tungsten (W) | PET-OMAD-S (machine-learned potential) | mean linear thermal expansivity at room temperature: 5.205 ppm/K | Gruneisen gamma at room temperature: 1.829 | Cp (300 K): 24.00 J/(mol K) | absolute entropy at 298.15 K: 33.83 J/(mol K) [experiment: linear thermal expansion coefficient = 4.5 10⁻⁶/K (α, bcc), Grüneisen parameter = 1.62 (derived from expansion, compressibility and heat capacity), heat capacity = 24.27 J/(mol K) (295 K), standard entropy = 32.6 J/(mol K) (298.15 K, evaluated compilation)]
BaMg₂Bi₂ [C2/m, #12] | DFT-PBEsol | mean linear thermal expansivity at room temperature: 14.39 ppm/K | Gruneisen gamma at room temperature: 1.274 | Cp (300 K): 122.25 J/(mol K) | absolute entropy at 298.15 K: 216.50 J/(mol K)
ZrTi₃H₄ [Pmmm, #47], element: H | a learned potential, harmonic, at constant volume, on a structure that the potential relaxed and DFT didn't | harmonic heat capacity at 298 K by a learned potential: 99.2 J/(mol K)
Heusler MgNi₂In | DFT-PBEsol | lowest zone-center optical phonon frequency (negative if imaginary): 139.2 cm^-1 | mean linear thermal expansivity at room temperature: 14.59 ppm/K | Gruneisen gamma at room temperature: 1.922 | Cp (300 K): 97.28 J/(mol K) | absolute entropy at 298.15 K: 132.08 J/(mol K)
ruthenium (Ru), external pressure of 6 GPa | PET-OMAD-S (machine-learned potential) | lowest zone-center optical phonon frequency (negative if imaginary): 212.8 cm^-1 | mean linear thermal expansivity at room temperature: 5.434 ppm/K | basal-plane linear expansion coefficient α_⊥ at room temperature: 3.950 ppm/K | linear expansion coefficient α_∥c at room temperature: 8.400 ppm/K | Gruneisen gamma at room temperature: 1.968 | Cp (300 K): 23.03 J/(mol K) [experiment: Ru (P63/mmc) at ambient pressure: linear thermal expansion coefficient = 6.4 10⁻⁶/K (298 K), heat capacity = 24.2 J/(mol K) (298 K); Ru (hcp, P63/mmc) at ambient pressure: linear thermal expansion coefficient = 6.7 10⁻⁶/K (in the basal plane, 300 K); Ru (hexagonal, P63/mmc) at ambient pressure: linear thermal expansion coefficient = 8.63 10⁻⁶/K (along c, 298 K)]
Re₃SnAs₃P₃ [Fmm2, #42], element: Sn | a learned potential, harmonic, on a structure that the potential relaxed and DFT didn't | MLIP ratio of the top to the bottom of the first phonon gap (1 if gapless): 1.04 | zero-point energy from a machine-learned potential: 42.8 meV per atom | MLIP vibrational entropy S_vib at 298 K: 260 J/(mol K) | centroid of the Sn partial VDOS from a machine-learned force field (MLFF): 158 cm^-1 | MLIP-predicted per-axis RMS thermal displacement of Sn atoms at 298 K: 0.061 Å
Li₆Nd(BO₃)₃ [P2₁/c, #14] | r2SCAN, quasi-harmonic to first order, at constant pressure, with the electrons' part, if any | r2SCAN-calculated heat capacity Cp at room temperature: 321 J/(mol K)
Pt₃Au [Pm3̄m, #221] | PET-OMAD-S (machine-learned potential) | mean linear thermal expansivity at room temperature: 8.649 ppm/K | Gruneisen gamma at room temperature: 2.379 | Cp (300 K): 98.72 J/(mol K) | absolute entropy at 298.15 K: 165.32 J/(mol K)
Zr₃InN₄ [Pm3̄m, #221] | DFT-PBEsol | mean linear thermal expansivity at room temperature: 7.635 ppm/K | Gruneisen gamma at room temperature: 1.835 | Cp (300 K): 166.96 J/(mol K) | absolute entropy at 298.15 K: 172.64 J/(mol K)
PaHfTc₂ [Fm3̄m, #225] | PBEsol, quasi-harmonic to first order, at constant pressure | C_p at room temperature (PBEsol): 100.4 J/(mol K)
VRuRhZn [P4/nmm] | r2SCAN, quasi-harmonic to first order, at constant pressure | r2SCAN-calculated heat capacity Cp at room temperature: 94.4 J/(mol K)
HeCoF₃ [I4/mcm, #140], temperature: 300 | PET-OMat, anharmonic (SCPH), at 300 K, on a structure that the potential relaxed and DFT didn't | volume at room temperature from SCPH with a machine-learned potential: 11.69 A^3/atom | vibrational entropy at room temperature from SCPH with a machine-learning potential: 129.0 J/(mol K)
KTaF6 [Fm-3m], temperature: 300 | self-consistent phonons (a learned potential corrected by PBEsol, on DFT's structure as the potential relaxed it when warm) | lowest static phonon frequency in the supercell at room temperature from SCPH with a PBEsol-corrected machine-learning potential: 12 cm^-1 | static frequency ω of the lowest-lying unit-cell-doubling phonon at room temperature by SCPH on a PBEsol-corrected potential: 17 cm^-1 | static frequency of the lowest zone-centre optic mode at room temperature from SCPH using a potential corrected to PBEsol: 17 cm^-1 | σ^A (300 K, SCPH, PBEsol-corrected MLIP): 0.38 | lattice vibrational contribution to the free energy at room temperature within SCPH on a PBEsol-corrected potential: -10.1 meV per atom | vibrational entropy at 300 K by SCPH in a potential corrected to PBEsol: 256.8 J/(mol K)
PdIn [Pm3̄m, #221] | PET-MAD, by thermodynamic integration | melting point predicted by a universal machine-learning interatomic potential: 1198 K | heat of fusion by a universal potential: 27.2 kJ/mol | volume change on melting (universal potential): 8.0 % [experiment: melting point = 1558 K]
L10 PdPt [P4/mmm] | DFT-PBEsol | mean linear thermal expansivity at room temperature: 9.072 ppm/K | Gruneisen gamma at room temperature: 2.393 | Cp (300 K): 51.16 J/(mol K) | absolute entropy at 298.15 K: 75.64 J/(mol K)
SrAlSiH [P3m1, #156], temperature: 300 | PET-OMAD, anharmonic (SCPH), at 300 K, on a structure that the potential relaxed and DFT didn't | volume at room temperature from SCPH with a machine-learned potential: 18.73 A^3/atom | vibrational entropy at room temperature from SCPH with a machine-learning potential: 91.6 J/(mol K)